Computed values

| Formula | Symmetry | Case | Theory | Remark | Result | expt. |
|---|---|---|---|---|---|---|
| Cu2ZnO4 | R3m | at 600 K | r²SCAN | - | 50% thermal conductivity accumulation frequency 65 cm-1; 90% thermal conductivity accumulation frequency 186 cm-1 | - |
| orthorhombic Rh6Ni5Cr | Cmmm, no. 65 | - | r²SCAN | - | N_3d(EF) of Cr in states/(eV·Cr atom) 0.79; N_3d(EF) of Ni in states/(eV·Ni atom) 0.91; N_4d(EF) of Rh in states/(eV·Rh atom) 0.89 | - |
| Sc5Bi3S | P63/mcm | (11-22) surface, ending in Bi over 2 Sc | r²SCAN | - | azimuthally averaged tensile surface stress 1.1 N/m | - |
| hexagonal GaMo4GeC2 | P-6m2, no. 187 | - | r²SCAN | - | Mo–C nearest-neighbor distance 2.11 angstrom; Mo–Ge nearest-neighbor distance 2.68 angstrom; Mo–Ga nearest-neighbor distance 2.77 angstrom | - |
| monoclinic ZnCaBa2C4O12 | Pm, no. 6 | - | HSE06 | - | computed minimum direct energy gap 5.833 eV | - |
| cubic RuCrNbTa | F-43m, no. 216 | - | r²SCAN | metallic, and in good metals electrons carry most of the heat | B/G 2.34; longitudinal wave velocity 5.79 km/s; sound velocity vT (shear mode) 3.02 km/s; mean sound velocity vm 3.38 km/s; θD 406 K; theoretical minimum κL 1.1 W/mK | - |
| hexagonal Ga2RhY6 | P-62m, no. 189 | - | r²SCAN | - | width of the photon-energy range with hyperbolic dispersion 0.00 eV; mean imaginary part of the interband dielectric function from 800 to 2500 nm 45 | - |
| δ-HfN | - | -1.2% uniaxial strain parallel to [111] | HISS+SOC | - | atomic volume 11.4 Å³ per atom | unstrained HfN (Fm-3m): volume 11.53 Å³/atom (diffraction) |
| monoclinic PtMnS4 | C2/m, no. 12 | temp. 600 K | r²SCAN+rVV10 | - | 50% thermal conductivity accumulation frequency 81 cm-1; 90% thermal conductivity accumulation frequency 140 cm-1 | - |
| rhombohedral OsLiO3 | R-3c, no. 167 | - | r²SCAN | - | energy above the convex hull 7 meV/atom; cohesive energy per atom 5.15 eV per atom; ρ 8.25 g/cc; E_form (SOC) -1.516 eV per atom | - |
| Nb3BAs | Cmcm | - | r²SCAN | - | electric field gradient Vzz at B -0.27 ×10²¹ V/m²; η of the EFG at B 0.19; magnitude of the B quadrupole coupling constant 0.261 MHz; highest B NQR frequency 0.131 MHz; electric field gradient Vzz at As -5.13 ×10²¹ V/m²; η of the EFG at As 0.05 | - |
| rhombohedral In3SrCs3I8 | R-3m, no. 166 | - | r²SCAN+rVV10 | - | electric field gradient Vzz at Cs -5.15 ×10²¹ V/m²; η of the EFG at Cs 0.03; magnitude of the Cs quadrupole coupling constant 0.428 MHz; highest Cs NQR frequency 0.092 MHz; electric field gradient Vzz at Sr 0.62 ×10²¹ V/m²; η of the EFG at Sr 0.00 | - |
| B1 CaO | - | - | SCAN | - | heat of formation -3.25 eV per atom | formation enthalpy -635.09 kJ/mol |
| tetragonal Nb5Se4(110)/tetragonal Si3Ge(210) [diamond structure (310)] stack | - | - | r²SCAN+rVV10 | this method failed a lab check: work of separation | work of separation 1.30 J m⁻² | - |
| Ni2CuGa | Fm-3m | - | r²SCAN | - | mean Ni Bader volume 11.5 Å^3; mean Cu Bader volume 10.8 Å^3; mean Ga Bader volume 11.5 Å^3 | - |
| cubic perovskite TiBaO3 | - | - | HSE06 | - | birefringence Δn (λ = 193 nm, HSE06 bands) 0.000; index of refraction at λ = 193 nm (HSE06) 1.62 | - |
| tetragonal AuPdCo | P4/nmm, no. 129 | - | r²SCAN + SOC | - | Co orbital moment for magnetization along the c axis 0.083 μB; Pd orbital moment for magnetization along the c axis 0.022 μB; m_orb(Co) for M ∥ a 0.063 μB; m_orb(Pd) for M ∥ a 0.024 μB | - |
| monoclinic Se3Te2 | Cc, no. 9 | biaxially strained by +2.4% in the (001) plane | r²SCAN+D3(BJ) | - | computed minimum direct energy gap 1.214 eV | Te0.4Se0.6 (alloy, P3121): band gap 1.25 eV (film, transmittance and reflectance) |
| trigonal TiHfGe2C4 | P3m1, no. 156 | - | AM05 | doubtful | me* 0.48 m_e | - |
| double perovskite MoZnBa2O6 | - | F substituting for O (F_O), in the growth environment that most promotes this defect | r²SCAN with HSE06 band edges | further charges may be stable | formation energy with the Fermi level at midgap -0.74 eV | - |
| cubic PtCoP | F-43m, no. 216 | - | HSE06 | - | computed band gap Eg 0.00 eV | - |
| orthorhombic CoNbB | Pmma, no. 51 | - | r²SCAN | - | bulk modulus B 255 GPa | - |
| monoclinic Ti8ON3 | C2/m, no. 12 | - | r²SCAN | - | superconducting gap variation over the Fermi surface (r2SCAN) 32 %; ξ0 (clean limit, r2SCAN) 19 nm; clean-limit London penetration depth (r2SCAN) 80 nm; r2SCAN product λ⟨ω²⟩ of EPC constant and mean square phonon frequency 899 meV²; α²F-weighted log-average phonon energy from r2SCAN 25.8 meV | - |
| monoclinic MgAg2CaF6 | P21/c, no. 14 | - | r²SCAN | - | highest phonon frequency ω_max 524 cm-1; frequency of the highest longitudinal optical (LO) mode at the Γ point 524 cm-1; average phonon wavenumber 225 cm-1; ΘD from the first moment of the phonon DOS 432 K; maximum phonon gap 16 cm-1; zero-point energy 41.9 meV/atom | - |